DFT results

With DFT (r2SCAN), we obtain for Y5Au2Si2 (space group Cmce) an unscreened Drude plasma frequency ħω_p of 2.21 eV, a lowest bare plasma energy over all polarisations of 1.40 eV, a lowest plasmon frequency of 13.57 eV, a plasmonic quality factor −ε_1/ε_2 at 633 nm of 0.05, a solar absorptivity of the opaque material of 47 % and a visible transmittance T_vis at a film thickness of 10 nm of 35 %.
Calculations on C28H22Cl4O4 (space group P-1) with r²SCAN+rVV10 yield a density-of-states mass of conduction electrons of 3.4 m0, an electron effective density of states (Nc) at room temperature of 1.6e+20 cm^-3, an energy separation to the next conduction band of 2.17 eV, a m_h* of 1.3 m0, a density of states effective mass of holes of 3.2 m0 and a N_V (300 K) of 1.4e+20 cm^-3.
With r²SCAN+rVV10, we obtain for MnPd (110) on a beryllium sulfide (110) substrate a shortest interatomic distance across the interface of 2.31 angstrom and an interface dipole of -0.33 eV.
With r²SCAN with spin–orbit coupling, we obtain for electrons in HfTi2Pd4As4 (space group Pm) (remark: The undoped crystal's own electrons and holes change the coefficient by 10 μV/K or more up to 10²¹ per cm³ at 300 K, up to 10²¹ at 600 K and up to 10²¹ at 900 K, and the second set's often at heavier doping and lower temperature too. Those values, of which some even have their sign reversed, hang on the overlap, and on giving electrons and holes the same relaxation time. r2SCAN can close a real gap. HSE06 gives these bands no gap) a thermopower S with 1e+18 carriers/cm³ at 600 K of 12 uV/K, a thermopower S with 1e+19 carriers/cm³ at 600 K of 11 uV/K, a thermopower S with 1e+20 carriers/cm³ at 600 K of 4 uV/K and a thermopower S with 1e+21 carriers/cm³ at 600 K of -36 uV/K.
With r²SCAN+rVV10, we obtain for C3H10ClNO3 (space group P212121) a formation energy per atom of -0.67 eV atom⁻¹.
With rVV10, we obtain for elemental bromine (space group Cmce) a unit cell dimension a of 6.837 angstrom, a unit cell dimension b of 4.170 angstrom, a c lattice constant of 8.646 angstrom, a ρ of 4.306 g/cm3, an average nearest-neighbor distance of 2.444 angstrom and a shortest interatomic distance involving Br of 2.444 angstrom. As measured, Br (Cmce) has a = 6.657, b = 4.554, c = 8.707 Å (170 K, diffraction, on the paper's own axes) and a density of 4.05 g/cm³ (solid).
Calculations on VNaCs2ClF5 (space group I4mm) (ferromagnetic) with DFT (r2SCAN) yield a theoretical energy gap of 1.15 eV.
Calculations on SnZrO3 (space group R-3) with hybrid DFT (HSE06) yield a theoretical energy gap of 2.94 eV.
With DFT (r2SCAN), we obtain for CdZn2B2O6 (space group P1) a density-of-states mass of conduction electrons of 0.41 m0, an electron effective density of states (Nc) at room temperature of 6.6e+18 cm^-3, an energy separation to the next conduction band of 3.18 eV, a m_h* of 2.1 m0, a density of states effective mass of holes of 2.7 m0 and a N_V (300 K) of 1.1e+20 cm^-3.
Calculations on vanadium(III) orthophosphate (space group Pnma) with r²SCAN+U yield a theoretical direct band gap of 1.49 eV.
With DFT (r2SCAN), we obtain for Ga2CuGeO6 (space group P1) an effective mass of holes at 12° to the ac-plane normal of 3.5 m0, a hole mass 12° off [10−1] of 8.6 m0 and a hole mass 3° off [101] of 14 m0.
With DFT (r2SCAN), we obtain for Ta2Ga2Cu3CaO12 (space group Pn-3) (for T = 600 K) a phonon frequency below which 50% of the heat is carried for a grain size of 100 nm of 73 cm⁻¹ and a phonon frequency below which 90% of the heat is carried for a grain size of 100 nm of 241 cm⁻¹.
With r²SCAN+rVV10 shifted to the HSE06 gap, we obtain for CdSrBaAsP (space group Cmc21) a long-wavelength refractive index of 2.95, an ε_inf of 8.70, a real refractive index (589 nm) of 3.58, a long-wavelength Δn of 0.054, a double refraction for 589 nm light of 0.274 and a photon energy hν at the 1 per micron onset of direct absorption of 1.62 eV.
With DFT (r2SCAN), we obtain for RuIr2Zn (space group P4/mmm) a Ru 4d orbital occupancy per atom of 7.1, a mean energy of the filled ruthenium 4d states measured from the Fermi level of -3.53 eV, an Ir 5d orbital occupancy per atom of 8.0, a mean energy of the filled iridium 5d states measured from the Fermi level of -3.35 eV, a Zn 3d orbital occupancy per atom of 10 and a mean energy of the filled zinc 3d states measured from the Fermi level of -7.41 eV.
Calculations on In3AlAs3Bi (space group R3m) with DFT (r2SCAN) (remark: metallic, and in good metals electrons carry most of the heat; the lattice part leaves out scattering by electrons, so may be too high) yield a lowest zone-center optical phonon frequency (negative if imaginary) of 25.17 cm⁻¹, a directionally averaged lattice thermal conductivity κ_L at room temperature of 2.828 W/m·K, a lattice thermal conductivity κ_⊥ (normal to c) at room temperature of 3.689 W/m·K and an average lattice thermal conductivity of the isotopically pure crystal at room temperature of 2.830 W/m·K.
With r²SCAN+U+rVV10, we obtain for CsTl2CrCl6 (space group P21/c) a convex hull distance ΔE_hull of 49 meV atom⁻¹, a ρ of 4.56 g/cm3 and a ΔE_f with SOC of -1.460 eV atom⁻¹.